formula; symmetry; case; theory; remark; result; expt.
cesium silver bismuth chloride double perovskite; -; -; the RPA on formation and cohesion (on PBEsol's orbitals); -; "RPA-calculated E_form -1.51 eV per atom; RPA cohesive energy 2.80 eV per atom"; -
silver iron chromium selenide (AgFe3CrSe5); Cm, No. 8; -; r2SCAN; -; "maximum local magnetic moment 3.23 Bohr magnetons; magnetisation μ0M 0.00 T; energy by which FM order is favored over the best competing order -134 meV per magnetic atom"; -
LiGa2SbO6; R3, No. 146; -; PBE; -; "hole effective mass in the heaviest direction 3.23 m0; DOS effective mass md* for holes 9.62 m0; energy separation to the next band at the valence band maximum 0.15 eV; closest approach in energy of the top valence band to the next lower band around the VBM 0.02 eV"; -
NiNbS2; P63mc; -; r2SCAN; -; K0 143 GPa; -
RhSCl; P6_3mc, No. 186; -; r2SCAN+rVV10; -; "calculated difference between the minimum direct gap and the fundamental band gap of the freestanding monolayer 0.32 eV; isolated-layer ionization energy IE (work function if metallic) 6.38 eV; vacuum level difference across the freestanding monolayer 0.10 eV; calculated band gap increase from bulk to freestanding monolayer 0.38 eV; 2D magnetization M2D of a freestanding layer 0 μB per nm²"; -
Be3SiO5; P2_1, No. 4; -; r2SCAN; -; magnetic moment per atom 0.0 μB per atom; -
lead magnesium oxide (PbMgO3); R-3, No. 148; -; r2SCANh; -; "calculated Eg (direct) 2.60 eV; calculated density 7.71 g/cm3; energy relative to the most stable decomposition products 20 meV atom⁻¹"; -
LiB5C; P2_12_12_1, No. 19; -; r2SCAN+rVV10 with independent particles and HSE06's gap, where absorption reaches 1 per μm; 0.84 eV above the gap; absorption onset (α = 1 μm⁻¹) 3.08 eV; -
NaCaIBr2; Cmcm, No. 63; -; r2SCAN+rVV10; -; magnetic moment per atom 0.0 μB per atom; -
PTeO3F3; P2_1/c, No. 14; -; r2SCAN; -; electronic part of the relative permittivity at the r²SCAN level 2.61; -
Cs2PdI2Br4; I4/mmm, No. 139; -; the RPA on the volume (on PBEsol's orbitals); -; V0 (RPA) 35.81 Å3/atom; volume 36.38 Å³/atom (diffraction)
cesium hexachloroplumbate(IV); Fm-3m, No. 225; -; PBEsol; -; "unit cell dimension a 10.42 angstrom; calculated density 4.027 g/cm3; avg. NN distance rNN 2.793 angstrom; d_min(Cs–first shell) 3.684 angstrom; longest Cs–X distance (X = first-shell neighbor) 3.684 angstrom"; a = 10.44 Å (K2PtCl6 type (J1_1))
TiPI; P3m1; -; vdW-DF2; -; minimum optical phonon frequency ω_min at the Γ point (imaginary modes negative) 82.89 cm-1; -
Y4As2Te3; P-3m1, No. 164; -; r2SCAN+rVV10; -; V/N 30 Å3/atom; -
CsOH·4H2O; Amm2, No. 38; -; r2SCAN+rVV10; -; calculated Eg (direct) 5.42 eV; -
TiSn2S4Se2; P3m1, No. 156; Al_Sn center (next to 3 S and 3 Se), 12.5% Al; SCAN; doubtful; "total spin magnetic moment of the cell 0.140 Bohr magnetons; highest spin moment of any atom 0.022 Bohr magnetons"; -
zinc blende cadmium selenide; F-43m, No. 216; -; PBEsol; -; K0 52 GPa; CdSe (P63mc): bulk modulus 53 GPa
Ti2CS; P63/mmc; -2% biaxial strain in the (0001) plane; r2SCAN; -; V/N 12 Å3/atom; unstrained Ti2CS (P63/mmc): volume 12.49 Å³/atom (diffraction)
CsCl-type TiZn; -; (110) surface, 10.9 Å film; revTPSS; -; work function 4.2 eV; -
bismuth oxysulfide; Pnnm, No. 58; -; rev-vdW-DF2; -; formation energy from the elements -1.1 eV per atom; -
γ-titanium aluminide; P4/mmm, No. 123; -3% biaxial strain in the (001) plane; PET-OMAD-S (machine-learned potential); -; "energy relative to the unstrained structure 14.60 meV atom⁻¹; direction-averaged in-plane stress σip (positive for tension) -5.104 GPa"; -
lanthanum copper sulfide (LaCuS2); Pnma, No. 62; -; PBE; -; V/N 24 Å3/atom; LaCuS2 (P21/c): volume 20.70 Å³/atom (diffraction)
NbWCN; P3m1, No. 156; -; PBE; -; electronic density of states near the Fermi level (within about 0.2 eV) 0.136 states/eV per atom; -
potassium palladium aluminum chloride (KPdAlCl6); P-1, No. 2; -; r2SCAN+rVV10; -; magnetic moment per atom 0.0 μB per atom; -